Calculated properties

| Crystal | Space group | System | Functional | Remark | Result | experiment |
|---|---|---|---|---|---|---|
| RbYbInTe3 | Cmcm, no. 63 | - | r2SCAN+rVV10 | - | energy above the ground-state hull 40 meV/atom; cohesive energy 3.38 eV atom⁻¹; DOS at E_F 0.54 per eV per atom; band value of the electronic specific heat coefficient 7.68 mJ/(mol K²); crystallographic density D_x 5.75 g/cm3; formation energy E_f calculated with spin–orbit coupling (SOC) -1.160 eV atom⁻¹ | - |
| ilmenite-type LiAsO3 | R-3, no. 148 | element: Li | r2SCAN+rVV10, harmonic | - | edge wavenumber ratio ν_high/ν_low for the first gap in the r2SCAN lattice vibration spectrum (1 in the absence of a gap) 1; vibrational zero-point energy at the r²SCAN level 83.3 meV/atom; vib. entropy (298 K, r2SCAN) 67.0 J/(mol K); average vibrational frequency of Li (r2SCAN) 359 1/cm; Li-sublattice mean force constant at the r2SCAN level 56 N/m; RMS displacement of Li along one axis at 0 K (r2SCAN) 0.0853 Å | - |
| Bi2Se | P-3m1, no. 164 | - | r2SCAN+rVV10 | - | energy above the ground-state hull 58 meV/atom; cohesive energy 2.78 eV atom⁻¹; DOS at E_F 0.47 per eV per atom; band value of the electronic specific heat coefficient 3.33 mJ/(mol K²); crystallographic density D_x 8.87 g/cm3; formation energy E_f calculated with spin–orbit coupling (SOC) -0.166 eV atom⁻¹ | - |
| K2Mg5Sn3 | I4/mmm | - | r²SCAN | - | energy above the ground-state hull 0.0 meV/atom; cohesive energy 2.28 eV atom⁻¹; DOS at E_F 0.29 per eV per atom; band value of the electronic specific heat coefficient 6.8 mJ/(mol K²); crystallographic density D_x 3.20 g/cm3; formation energy E_f calculated with spin–orbit coupling (SOC) -0.275 eV atom⁻¹ | - |
| V5CrFe2 | I4/mmm, no. 139 | - | r²SCAN | - | energy above the ground-state hull 0.0 meV/atom; cohesive energy 4.60 eV atom⁻¹; DOS at E_F 0.51 per eV per atom; band value of the electronic specific heat coefficient 9.52 mJ/(mol K²); crystallographic density D_x 6.83 g/cm3 | - |
| ordered W0.75Mo0.25N | Fmm2, no. 42 | - | PBEsol+DMFT | - | electronic specific-heat coefficient γ 2.432 mJ/(mol K²) | - |
| a-Te71In12S11Se6 | - | - | r2SCAN+rVV10 | a learned potential made the glass; the alloy has partly unmixed | S_vib at room temperature 5.77 k_B per atom; vibrational zero-point energy 19.8 meV/atom | - |
| CoIr3 | C2/m, no. 12 | - | r²SCAN | - | energy above the ground-state hull 4 meV/atom; cohesive energy 6.52 eV atom⁻¹; DOS at E_F 0.80 per eV per atom; band value of the electronic specific heat coefficient 7.56 mJ/(mol K²); crystallographic density D_x 19.51 g/cm3; formation energy E_f calculated with spin–orbit coupling (SOC) -0.003 eV atom⁻¹ | - |
| CaAuBi | F-43m, no. 216 | - | r2SCAN+rVV10 | - | C_V at 50 K 38.7 J/(mol K); C_V at 100 K 59.7 J/(mol K); C_V at 200 K 70.2 J/(mol K); C_V at 298 K 72.6 J/(mol K); C_V at 600 K 74.4 J/(mol K); C_V at 1000 K 74.7 J/(mol K) | - |
| Hf2TiVN2 | Pm, no. 6 | - | PBEsol+DMFT | - | electronic specific-heat coefficient γ 8.274 mJ/(mol K²) | - |
| CuGaS2 | Pmn21, no. 31 | - | r²SCAN | - | C_V at 50 K 26.0 J/(mol K); C_V at 100 K 52.8 J/(mol K); C_V at 200 K 80.4 J/(mol K); C_V at 298 K 90.0 J/(mol K); C_V at 600 K 97.2 J/(mol K); C_V at 1000 K 98.8 J/(mol K) | CuGaS2 (I-42d): heat capacity = 89.2 J/(mol K) (single crystal) |
| Ba4NiGa3 | Pmm2, no. 25 | - | r²SCAN | - | energy above the ground-state hull 62 meV/atom; cohesive energy 2.99 eV atom⁻¹; DOS at E_F 0.73 per eV per atom; band value of the electronic specific heat coefficient 13.76 mJ/(mol K²); crystallographic density D_x 5.14 g/cm3 | - |
| MnAl2Ge | Cmcm | -1.5% biaxial strain in the (010) plane | PBEsol+DMFT | - | electronic specific-heat coefficient γ 12.952 mJ/(mol K²) | - |
| Mg3NiIn | Pmma, no. 51 | - | r²SCAN | - | energy above the ground-state hull 70 meV/atom; cohesive energy 2.52 eV atom⁻¹; DOS at E_F 0.32 per eV per atom; band value of the electronic specific heat coefficient 3.75 mJ/(mol K²); crystallographic density D_x 4.26 g/cm3 | - |
| LaScO3 | P21/m | - | GGA-PBEsol | - | wavenumber of the lowest-lying optical phonon at the Brillouin zone centre (negative if imaginary) 104.2 1/cm; direction-averaged optical dielectric constant 4.242; orientation-averaged linear thermal expansion coefficient α_L(300 K) 7.708 ppm/K; Grüneisen coefficient at a temperature of 300 K 0.904; isobaric heat capacity C_p at room temperature 101.40 J/(mol K); entropy (298.15 K) 106.05 J/(mol K) | - |
| Sc5Co4Sn | P4/mmm, no. 123 | - | r²SCAN | - | energy above the ground-state hull 50 meV/atom; cohesive energy 4.59 eV atom⁻¹; DOS at E_F 0.31 per eV per atom; band value of the electronic specific heat coefficient 7.4 mJ/(mol K²); crystallographic density D_x 5.66 g/cm3; formation energy E_f calculated with spin–orbit coupling (SOC) -0.364 eV atom⁻¹ | - |
| GdOs2GeSi | I4mm, no. 107 | - | r²SCAN | - | energy above the ground-state hull 6 meV/atom; cohesive energy 6.36 eV atom⁻¹; DOS at E_F 0.55 per eV per atom; band value of the electronic specific heat coefficient 6.50 mJ/(mol K²); crystallographic density D_x 12.22 g/cm3; formation energy E_f calculated with spin–orbit coupling (SOC) -0.587 eV atom⁻¹ | - |
| LuCuSn | P63mc, no. 186 | - | r²SCAN | - | energy above the ground-state hull 14 meV/atom; cohesive energy 4.43 eV atom⁻¹; DOS at E_F 0.12 per eV per atom; band value of the electronic specific heat coefficient 0.87 mJ/(mol K²); crystallographic density D_x 9.69 g/cm3; formation energy E_f calculated with spin–orbit coupling (SOC) -0.603 eV atom⁻¹ | - |
| RbEuI3 | Cmcm | - | r2SCAN+rVV10 | - | phonon entropy at 50 K 76.5 J/(mol K); phonon entropy at 100 K 149.0 J/(mol K); phonon entropy at 200 K 231.0 J/(mol K); phonon entropy at 298 K 280.0 J/(mol K); phonon entropy at 600 K 367.0 J/(mol K); phonon entropy at 1000 K 430.5 J/(mol K) | - |
| Hg2ZnS3 | Cmc21 | - | r²SCAN | - | phonon entropy at 50 K 53.4 J/(mol K); phonon entropy at 100 K 104.4 J/(mol K); phonon entropy at 200 K 181.8 J/(mol K); phonon entropy at 298 K 235.8 J/(mol K); phonon entropy at 600 K 336.0 J/(mol K); phonon entropy at 1000 K 411.6 J/(mol K) | - |
| LaPtGaN | P4/nmm, no. 129 | - | r²SCAN | - | energy above the ground-state hull 10 meV/atom; cohesive energy 5.46 eV atom⁻¹; DOS at E_F 0.29 per eV per atom; band value of the electronic specific heat coefficient 2.76 mJ/(mol K²); crystallographic density D_x 9.82 g/cm3; formation energy E_f calculated with spin–orbit coupling (SOC) -1.137 eV atom⁻¹ | - |
| Sr2Pt4AgGa3 | P-4m2, no. 115 | - | r²SCAN | - | energy above the ground-state hull 42 meV/atom; cohesive energy 4.58 eV atom⁻¹; DOS at E_F 0.43 per eV per atom; band value of the electronic specific heat coefficient 10.2 mJ/(mol K²); crystallographic density D_x 10.63 g/cm3; formation energy E_f calculated with spin–orbit coupling (SOC) -0.780 eV atom⁻¹ | - |
| alumotantite (AlTaO4) | - | - | harmonic phonons in HSE06 (as a correction to r2SCAN's) | - | lattice vibrational entropy at 298 K from HSE06 harmonic phonons 86.4 J/(mol K); C_V (298 K, harmonic, HSE06) 103.8 J/(mol K); upper edge divided by lower edge of the lowest-frequency gap in the HSE06 phonon spectrum (set to 1 without a gap) 1; highest zone-centre mode wavenumber from HSE06 neglecting LO/TO splitting 879 1/cm; wavenumber of the largest imaginary mode at the HSE06 level (written as negative, 0 if absent) 0 1/cm; lowest zone-center optical phonon frequency (HSE06, imaginary shown as negative) 90 1/cm | AlTaO4 (C2/m): heat capacity = 97.08 J/(mol K) (polycrystal, 273 K, DSC) |
| C45H27EuO6 | P1, no. 1 | - | r2SCAN+rVV10 | - | energy above the ground-state hull 173 meV/atom; cohesive energy 5.62 eV atom⁻¹; DOS at E_F 0.13 per eV per atom; band value of the electronic specific heat coefficient 25.3 mJ/(mol K²); crystallographic density D_x 1.68 g/cm3 | - |